First-principles data

Formula  Space group  System  Theory  Remark  Result  experimental value
PdS(101) [P42/m]/SrTiO3(110) [Pm-3m] interface, lattice match 2  -  -  r2SCAN+rVV10 with HSE06 band edges  -  hole barrier from the film into the substrate 2.12 eV; electron barrier from the substrate into the film -0.333 eV  -
Bi3ScO6  R-3  -  HSE06  -  theoretical minimum direct energy gap 3.07 eV  -
Au2CuAl  P4/mmm  -  HSE06  -  theoretical band gap Eg 0.0 eV  -
linnaeite (tricobalt tetrasulfide)  -  -  optB86b-vdW  -  cell volume per atom 14 Å3/atom  volume = 14.91 Å³/atom (diffraction)
sodium fluoroberyllate  P21/c  -  r2SCAN  -  electronic part of the relative permittivity (εel) 1.75; ionic dielectric constant 2.75; refractive index 1.32; refractive index anisotropy (Δn) 0.003; normal-incidence reflectance below the band gap 0.019; electronic polarisability 4.06 Å³ per formula unit  -
CaCu2O3  Pmmn  (001) surface, ending in Ca over O  r2SCAN  The ionisation energy lies outside the usual range, so it may be wrong  surface energy σ 0.9 J/m²  -
NaPr(SeO4)2  P-1  -  r2SCAN with HSE06 band edges  only lower bounds  n-type doping limit below the CBM 2.05 eV  -
V5Mo2  C2/m  -  r2SCAN  -  average QTAIM atomic volume of V 12.0 Å^3; average QTAIM atomic volume of Mo 18.6 Å^3  -
Rb2MgFeH6  P-3m1  300 K  r2SCAN  -  median group velocity vg of the heat carriers in the direction of maximum thermal conductivity 7.1 km/s; median heat-carrier lifetime in the most thermally conductive direction 3.2 ps  -
ZrNiCu2  P4/mmm  -  r2SCAN  -  theoretical band gap Eg 0.0 eV  -
Ba4P2O  I4mm  -  r2SCAN+rVV10  -  formation energy per atom -1.7 eV/atom  -
ordered Mg0.5Zn0.5Te  Cm  -  r2SCAN+rVV10  -  phonon contribution to the Helmholtz free energy (T = 50 K) 25 meV per atom; phonon contribution to the Helmholtz free energy (T = 100 K) 19 meV per atom; phonon contribution to the Helmholtz free energy (T = 298 K) -42 meV per atom; phonon contribution to the Helmholtz free energy (T = 600 K) -195 meV per atom; phonon contribution to the Helmholtz free energy (T = 1000 K) -459 meV per atom  -